- NiHoP (P6_3/mmc, #194): DFT-r2SCAN volume 16.5 Å³ per atom
- C14 Cr2Ti: BLYP magnetization M 0.00 Bohr magnetons per atom
- Zn(0001)/ThO2(111) stack: r2SCAN+rVV10 (remark: this method failed a lab check: a work of adhesion's change between two substrates) interfacial work of separation 0.72 J/m2, adhesion work (no more than twice the surface energy of the metal) 0.72 J/m2, contact angle 76 °
- PdHgTeO6 (P-31c, #163): r2SCAN shifted to the HSE06 gap photon energy at which the direct absorption coefficient reaches 1 μm⁻¹ 2.95 eV, calculated absorption threshold measured from the band-gap energy 0.10 eV, photon energy at which the direct absorption coefficient reaches 10 μm⁻¹ 3.12 eV, direct absorption coefficient at 589 nm 0.00 per μm, photovoltaic efficiency limit of a 0.5 μm film from direct optical transitions 5.0 %
- InAgLa2S5 (Cmc2_1, #36): DFT-HSE06 calculated min. direct gap 2.25 eV, calculated band gap including spin-orbit coupling 2.25 eV
- Cr2Al7Y2Ca4SiO24 (P1, #1): r2SCAN+U (remark: the magnetic order is undecided) largest atom-resolved magnetic moment 1.69 μB, saturation magnetisation μ_0M_s 0.08 T, energy change from FM to the most stable non-FM ordering 1 meV per magnetic atom
- RbNaCdO2 (C2/m): DFT-r2SCAN volume 17.8 Å³ per atom
- AlGa2In2As5 (I-4m2, #119): PET-OMAD-S (machine-learned potential) bulk modulus B 60 GPa
- Rb2ScInF6 (Fm-3m): DFT-r2SCAN modulus of rigidity 6 GPa, E 17 GPa
- NbNiB (C2/m): DFT-r2SCAN ρ × λ (worst axis) 16.9 ×10⁻¹⁶ Ω m²
- Mn2TeS6 (C2/m), at 300 K: r2SCAN+rVV10 κph 9.8 W/m-K, monoisotopic lattice thermal conductivity 9.9 W/m-K, lattice thermal conductivity at a grain size of 100 nm 5.8 W/m-K, thermal diffusivity α (lattice only) 5.4 mm²/s, volumetric heat capacity at constant volume 1.81 MJ/(m³ K), heat-capacity-weighted mean anharmonic linewidth relative to frequency (%) 1.1
- BiMnO3 (C2/c): r2SCAN+U and PBEsol+U static dielectric constant κ 41.5 [experiment: static permittivity 18.5 (monoclinic distorted perovskite, single crystal, 300 K, infrared reflectivity)]
- SnCs (P-43n, #218), at a temperature of 300 K: DFT-r2SCAN force from third-order IFCs as % of that from second-order IFCs at classical thermal displacements 24, four-phonon percentage of the total scattering rate of heat-carrying phonons 8, percentage contribution of tunneling to thermal conductivity 45
- Ti9Se2(100)/Cs2S3(110) interface: r2SCAN+rVV10 minimum interfacial distance 2.37 Å, interface dipole (ID) 0.93 eV
- Al2Ga3InSb6 (Pmm2, #25): PET-OMAD-S (machine-learned potential) volume 29.7 Å³ per atom
- ZnCo2Zr (Fm-3m, #225), double counting: fixed, kelvin: 600: PBEsol+DMFT at 600 K with a fixed double counting, paramagnetic paramagnetic DMFT band gap 0.0 eV, m*/m_band (DMFT) 1.40, DMFT Sommerfeld coefficient Cel/T per formula unit 3.3 mJ/(mol K²), largest long-lived local moment along one axis in paramagnetic DMFT 0.10 μB, maximum instantaneous local moment along a single axis (DMFT) 1.41 μB
- V3K2O8 (P4bm, #100): r2SCAN+U with the gap of HSE06, with independent particles 365 nm k value of the film 0.29, real part of the film's complex refractive index at 365 nm 2.01
- MgBa2SbAs (Cmc2_1, #36): r2SCAN+rVV10 modulus of rigidity 18.9 GPa, E 47.9 GPa, Poisson ratio 0.26, density ρ 4.73 g/cm³, bulk modulus 32.7 GPa, universal anisotropic index 1.0
- (0 0 1) PuOF surface (P4/nmm, #129), F termination above Pu, from the bulk band edges: DFT-r2SCAN E_vac − E_CBM 3.55 eV
- Bi4HgZnRb4Cs4 (C2/m, #12), under 1 GPa pressure: WC calculated lowest direct bandgap 0.508 eV
- Bi2ZnS4 (C2/m): DFT-r2SCAN average volume of bismuth atoms by Bader partitioning 23.1 Å3, average volume of zinc atoms by Bader partitioning 12.0 Å3, average volume of sulfur atoms by Bader partitioning 27.1 Å3
- ScYb2SbO6 (P2_1/c, #14): DFT-r2SCAN average volume of ytterbium atoms by Bader partitioning 13.9 Å3, average volume of scandium atoms by Bader partitioning 8.5 Å3, average volume of antimony atoms by Bader partitioning 9.4 Å3, average volume of oxygen atoms by Bader partitioning 13.1 Å3
- ZnPdF6 (R-3): DFT-r2SCAN static dielectric constant κ 6.3
- GaAg2Mg (P4/mmm, #123): DFT-r2SCAN reflectivity at 450 nm 69 %, reflectivity at 550 nm 68 %, reflectivity at 633 nm 68 %, reflectivity at 650 nm 69 %